First-principles data

Compound	Symmetry	System	Method	Remark	Calculated band gap [eV]	lab value
monoclinic Berthollet's salt	-	-	B3LYP	-	7.5	band gap = 8.0 eV (reflection and photoemission yield spectra)
Ag2HgGeS2Se2	Fmm2	-	WC	-	0.0	-
Suzuki-phase Na6MgBr8	-	-	HSE	-	5.5	-
FeMo3S4	P-1	-	HSE	-	1.2	-
PbCd2STe2	P3m1	-	TASK	-	2.1	-
Ba3Pd4Zn2	C2/m	-	r²SCAN	-	0.0	-
SbBO4	I41/amd	-	HSE	-	3.5	-
AcCoSi	P213	-	r²SCAN	-	0.0	-
Mn6InGa3Al2	Cm	-	GGA-PBEsol	-	0.0	-
AgMg2GaS4	I-42m	-	HSE	-	3.3	-
Au3Zn	I4/mmm	-	HSE	-	0.0	-
LaCeO2Br2	P4mm	-	r²SCAN+rVV10	-	0.8	-
BaLaTi2O6	P4/mmm	at 10 GPa	r²SCAN	-	0.0	-
stillwellite-type strontium boroarsenate	-	-	GW (G₀W₀@r²SCAN)	-	7.0	-
delafossite YCuO2	R-3m	-	B1WC	-	3.9	YCuO2 (phase not stated): optical gap = 3.5 eV
V6Ge2P	P-62m	-	r²SCAN	-	0.0	-
In2SnTe	I-42d	-	GW (G₀W₀@r²SCAN)	-	0.2	-
trinickel diborate	Pnnm	-	HSE	-	4.9	-
Au5Ge	C2/m	-	BLYP	doubtful: it relaxed to a cell whose proportions differ from the given one's by over 8%	0.0	-
TmSeF	Pnma	-	HSE	4f levels left out	3.8	-
CaAuCuGe2	I-4m2	(100) surface, 6.3 Å film	HSE03	-	0.0	-
VPt4Si5	P3m1	-	GGA-PBEsol	-	0.0	-
Sn3Te4	R-3m	-	HSE	-	0.0	-
dimolybdenum phosphide	I4/mcm	-	PBEsol+DMFT	-	0.0	-